Calculated properties

formula & space group & system & measured & functional & result \\
\hline
HfV$_5$Nb$_2$Co$_4$ & #139 & - & - & PBEsol+DMFT & Sommerfeld coefficient 104.08 mJ/(mol K²) \\
LaNiRuGe$_2$ & #119 & - & - & r2SCAN & convex hull distance ΔE$_{hull}$ 43 meV per atom; cohesive energy (E$_{coh}$) 5.20 eV per atom; density of states at the Fermi level 0.47 per eV per atom; γ$_{bare}$ 5.60 mJ/(mol K²); theoretical density 8.15 g cm⁻³ \\
Co$_2$NiAl$_3$ & #156 & - & - & PBEsol+DMFT & Sommerfeld coefficient 58.134 mJ/(mol K²) \\
Ca$_5$Au$_6$Ga$_4$ & #8 & - & - & r2SCAN & convex hull distance ΔE$_{hull}$ 0.0 meV per atom; cohesive energy (E$_{coh}$) 3.59 eV per atom; density of states at the Fermi level 0.46 per eV per atom; γ$_{bare}$ 16.1 mJ/(mol K²); theoretical density 8.53 g cm⁻³; formation enthalpy with spin-orbit coupling -0.787 eV per atom \\
Co$_3$Ni$_3$GeSi$_5$ & #25 & -1% biaxial strain in the (001) plane & - & PBEsol+DMFT & Sommerfeld coefficient 30.24 mJ/(mol K²) \\
YRhGa3 & Pm-3m & - & - & r2SCAN & convex hull distance ΔE$_{hull}$ 42 meV per atom; cohesive energy (E$_{coh}$) 4.38 eV per atom; density of states at the Fermi level 0.44 per eV per atom; γ$_{bare}$ 5.15 mJ/(mol K²); theoretical density 7.66 g cm⁻³ \\
TaPd$_3$ & #69 & - & - & PBEsol+DMFT & Sommerfeld coefficient 3.196 mJ/(mol K²) \\
Hf$_3$GeO$_8$ & #121 & - & - & a learned potential, harmonic, at constant volume, without any electrons' part, on a structure that the potential relaxed and DFT didn't & harmonic heat capacity at 298 K by a learned potential 217 J/(mol K) \\
Ag4Au2Ga & Cmmm & - & - & r2SCAN & convex hull distance ΔE$_{hull}$ 84 meV per atom; cohesive energy (E$_{coh}$) 3.04 eV per atom; density of states at the Fermi level 0.27 per eV per atom; γ$_{bare}$ 4.41 mJ/(mol K²); theoretical density 11.57 g cm⁻³; formation enthalpy with spin-orbit coupling -0.018 eV per atom \\
Tb$_5$Mn$_2$O$_{12}$ & #12 & - & - & r2SCAN+U & convex hull distance ΔE$_{hull}$ 4 meV per atom; density of states at the Fermi level 0.37 per eV per atom; γ$_{bare}$ 16.7 mJ/(mol K²); theoretical density 7.50 g cm⁻³; M$_{tot}$ (excl. 4f) 5 μB per formula unit \\
fcc elemental lead (Pb) & - & - & linear thermal expansion coefficient = 29 10⁻⁶/K (293 K, selected literature value), Grüneisen parameter = 2.73 (293 K, from expansion), heat capacity = 6.41 cal/(mol K) (298 K), standard entropy = 64.8 J/(mol K) (fcc, 298 K) & PBEsol & average linear CTE at 300 K 22.90 ppm/K; Grüneisen γ(300 K) 2.355; constant-pressure heat capacity at 300 K 26.38 J/(mol K); entropy (298.15 K) 62.40 J/(mol K) \\
V$_3$Re$_4$Si & #47 & - & - & PBEsol+DMFT & Sommerfeld coefficient 10.064 mJ/(mol K²) \\